Simulation summary

Calculations on LiAg2Sb (space group Pmmn, No. 59) with DFT (r2SCAN) yield an atomic volume of 18.8 Å3/atom.

With DFT (r2SCAN), we obtain for K4Ni3Si12P8 (space group Pm-3n) an atomic volume of 18.6 Å3/atom.

Calculations on B3 beryllium sulfide (-1% (110) biaxial strain) with mBEEF yield an atomic volume of 14.1 Å3/atom.

Measurements on SnTe (Fm-3m) find a volume of 31.45 Å³/atom (diffraction). With DFT-PBEsol, we obtain for SnTe (tin telluride) (space group P4_2/mmc, No. 131) an atomic volume of 35.4 Å3/atom.

Calculations on Ca5Zn3Ge4O16 (space group P-1, No. 2) with DFT (r2SCAN) yield an atomic volume of 13.3 Å3/atom.

With r²SCAN+rVV10, we obtain for Na2MgTe2 (space group Ibam, No. 72) an atomic volume of 30.6 Å3/atom.

With hybrid DFT (HSE06), we obtain for Cs2K3ClI4 (space group Immm) an atomic volume of 48.7 Å3/atom.

Measurements on SrSO4 (Pnma) find a volume of 12.83 Å³/atom (diffraction). With revPBE+D3, we obtain for celestine (strontium sulfate) an atomic volume of 13.1 Å3/atom.

With DFT-PBEsol, we obtain for Pb5ZnSeTe5 (space group P3m1, No. 156) an atomic volume of 30.8 Å3/atom.

With DFT-PBEsol, we obtain for Pt4AgPdSi2 (space group Cm, No. 8) an atomic volume of 14.8 Å3/atom.

With DFT (r2SCAN), we obtain for Hf2CoPt9 (space group P4/mmm) an atomic volume of 15.6 Å3/atom.

In the lab, K4OBr2 (I4/mmm) shows a volume of 31.25 Å³/atom (diffraction). With DFT-PBEsol, we obtain for K4OBr2 (space group I4/mmm, No. 139) an atomic volume of 30.3 Å3/atom.